Calculated properties

At the PET-OMAD-S (machine-learned potential) level, tetragonal WGeSi in I4mm, No. 107 shows a lowest Γ-point phonon frequency excluding acoustic modes (imaginary reported as negative) of 183.7 cm-1.

At the DFT-PBEsol level, Mg3NF3 in Pm-3m (+2.4% biaxial strain in the (111) plane, other dimensions held) shows a lowest Γ-point phonon frequency excluding acoustic modes (imaginary reported as negative) of 186.3 cm-1.

According to DFT-PBEsol, hexagonal Zr2RuC in P63/mmc, No. 194 has a lowest Γ-point phonon frequency excluding acoustic modes (imaginary reported as negative) of 55.05 cm-1, a phonon-limited basal-plane resistivity at 300 K of 73.27 μΩ·cm, a 300 K lattice-scattering resistivity along c of 44.01 μΩ·cm, an electron-phonon interaction constant lambda of 1.262 and an electron mean free path λ (300 K) of 2.144 nm.

According to DFT (r2SCAN), hexagonal TaMoC2 in P-6m2, No. 187 has a lowest Γ-point phonon frequency excluding acoustic modes (imaginary reported as negative) of 152.2 cm-1, a phonon-limited basal-plane resistivity at 300 K of 29.08 μΩ·cm, a 300 K lattice-scattering resistivity along c of 89.35 μΩ·cm, an electron-phonon interaction constant lambda of 0.760 and an electron mean free path λ (300 K) of 3.244 nm.

According to DFT-PBEsol, tetragonal TiTaRu2 in P4/mmm, No. 123 has a lowest Γ-point phonon frequency excluding acoustic modes (imaginary reported as negative) of 125.6 cm-1.

At the DFT-PBE level, L12 ScGa3 in Pm-3m, No. 221 shows a lowest Γ-point phonon frequency excluding acoustic modes (imaginary reported as negative) of 128.1 cm-1.

At the DFT-PBEsol level, tetragonal In2AlSbAs2 in I-4m2, No. 119 shows a lowest Γ-point phonon frequency excluding acoustic modes (imaginary reported as negative) of 38.47 cm-1.

At the PET-MAD-S 1.6+D3(BJ) (machine-learned potential) level, rhombohedral TiSiC2 in R3m, No. 160 (+1% equibiaxial strain in (0001)) shows a lowest Γ-point phonon frequency excluding acoustic modes (imaginary reported as negative) of 202.3 cm-1, an isotropic average of the lattice thermal conductivity tensor at 300 K of 142.1 W m⁻¹ K⁻¹, a κL perpendicular to c at 300 K of 158.2 W m⁻¹ K⁻¹, a κL along the c axis at 300 K of 110.1 W m⁻¹ K⁻¹ and a lattice thermal conductivity (κxx + κyy + κzz)/3 at 300 K with one isotope per element of 161.2 W m⁻¹ K⁻¹.

According to DFT (LDA), orthorhombic Na2PtO2 in Immm, No. 71 has a lowest Γ-point phonon frequency excluding acoustic modes (imaginary reported as negative) of 139.3 cm-1.

At the EAM (force field) level, tetragonal TiTaMo2 in P4mm, No. 99 shows a lowest Γ-point phonon frequency excluding acoustic modes (imaginary reported as negative) of 126.5 cm-1.

At the PET-OMat-S (machine-learned potential) level, NbAlC2 in P3m1 shows a lowest Γ-point phonon frequency excluding acoustic modes (imaginary reported as negative) of 122.0 cm-1.

At the SevenNet-0 (machine-learned potential) level, L12 Ni3Ge shows a lowest Γ-point phonon frequency excluding acoustic modes (imaginary reported as negative) of 130.3 cm-1.

At the PET-MAD-S 1.6+D3(BJ) (machine-learned potential) level, zinc-blende indium(III) phosphide in F-43m, No. 216 (uniaxially strained by +1% along [111]) shows a lowest Γ-point phonon frequency excluding acoustic modes (imaginary reported as negative) of 293.4 cm-1.

At the DFT-PBEsol level, AgInSn in R3m shows a lowest Γ-point phonon frequency excluding acoustic modes (imaginary reported as negative) of 41.68 cm-1.

At the DFT-PBEsol level, tetragonal CoTi3 in P4/mmm, No. 123 shows a lowest Γ-point phonon frequency excluding acoustic modes (imaginary reported as negative) of 152.8 cm-1.

At the MACE-MPA-0 (machine-learned potential) level, monoclinic CoIrNi2Si4 in Pm, No. 6 shows a lowest Γ-point phonon frequency excluding acoustic modes (imaginary reported as negative) of 107.3 cm-1.

According to PET-OMat-S (machine-learned potential), tetragonal TiNbAl2 in I4/mmm, No. 139 has a lowest Γ-point phonon frequency excluding acoustic modes (imaginary reported as negative) of 135.2 cm-1.

At the MACE-MPA-0 (machine-learned potential) level, WSiC2 in R3m shows a lowest Γ-point phonon frequency excluding acoustic modes (imaginary reported as negative) of 151.5 cm-1.

At the MACE-MPA-0 (machine-learned potential) level, Si3Sn in P-4m2 (+1.6% biaxial strain in the (001) plane) shows a lowest Γ-point phonon frequency excluding acoustic modes (imaginary reported as negative) of 111.8 cm-1.

According to DFT-PBE, ferroselite (iron diselenide) (uniaxially strained by +1.5% along [001]) (remark: doubtful) has a lowest Γ-point phonon frequency excluding acoustic modes (imaginary reported as negative) of 144.8 cm-1.

According to SevenNet-0+D3(BJ) (machine-learned potential), rhombohedral CdCSe3 in R-3c, No. 167 has a lowest Γ-point phonon frequency excluding acoustic modes (imaginary reported as negative) of -55.13 cm-1.

According to DFT-PBEsol, Sc2In2AlN5 in C2/m has a lowest Γ-point phonon frequency excluding acoustic modes (imaginary reported as negative) of 112.5 cm-1.

At the PET-OMAD-S (machine-learned potential) level, cubic CdIn2 in Fm-3m, No. 225 shows a lowest Γ-point phonon frequency excluding acoustic modes (imaginary reported as negative) of 88.52 cm-1.

At the PET-MAD-S 1.6 (machine-learned potential) level, tetragonal MgTe3 in P-421m, No. 113 (-1% equibiaxial strain in (001)) shows a lowest Γ-point phonon frequency excluding acoustic modes (imaginary reported as negative) of 19.93 cm-1.

According to DFT (LDA), tetragonal WTaAl2 in P4/mmm, No. 123 has a lowest Γ-point phonon frequency excluding acoustic modes (imaginary reported as negative) of 73.85 cm-1.

According to PET-OMAD-S (machine-learned potential), rhombohedral ordered Sc0.8Al0.2N in R-3m, No. 166 has a lowest Γ-point phonon frequency excluding acoustic modes (imaginary reported as negative) of 126.6 cm-1.

At the DFT-PBEsol level, trigonal GaB2N2P in P3m1, No. 156 shows a lowest Γ-point phonon frequency excluding acoustic modes (imaginary reported as negative) of 144.5 cm-1.

At the PET-OMat-S (machine-learned potential) level, trigonal SrSn2P2 in P-3m1, No. 164 shows a lowest Γ-point phonon frequency excluding acoustic modes (imaginary reported as negative) of 73.57 cm-1.

At the DFT-PBEsol level, Al in I41/amd shows a lowest Γ-point phonon frequency excluding acoustic modes (imaginary reported as negative) of 27.32 cm-1.

According to MACE-MPA-0 (machine-learned potential), trigonal HfSiC2 in P3m1, No. 156 (remark: doubtful: it relaxed to a cell whose proportions differ from the given one's by over 8%) has a lowest Γ-point phonon frequency excluding acoustic modes (imaginary reported as negative) of 162.8 cm-1.

At the PET-OMat-S (machine-learned potential) level, LiCoOSe in R3m (at 6 GPa) shows a lowest Γ-point phonon frequency excluding acoustic modes (imaginary reported as negative) of 172.8 cm-1.

At the DFT (r2SCAN) level, RuAl in P-6m2 (on the lattice of RuCu) shows a lowest Γ-point phonon frequency excluding acoustic modes (imaginary reported as negative) of 183.3 cm-1, a phonon-limited basal-plane resistivity at 300 K of 17.67 μΩ·cm, a 300 K lattice-scattering resistivity along c of 6.011 μΩ·cm, an electron-phonon interaction constant lambda of 0.620 and an electron mean free path λ (300 K) of 5.404 nm. In experiments on unstrained RuAl (Pm-3m), the resistivity is 14.3 μΩ cm (polycrystal, 300 K, van der Pauw).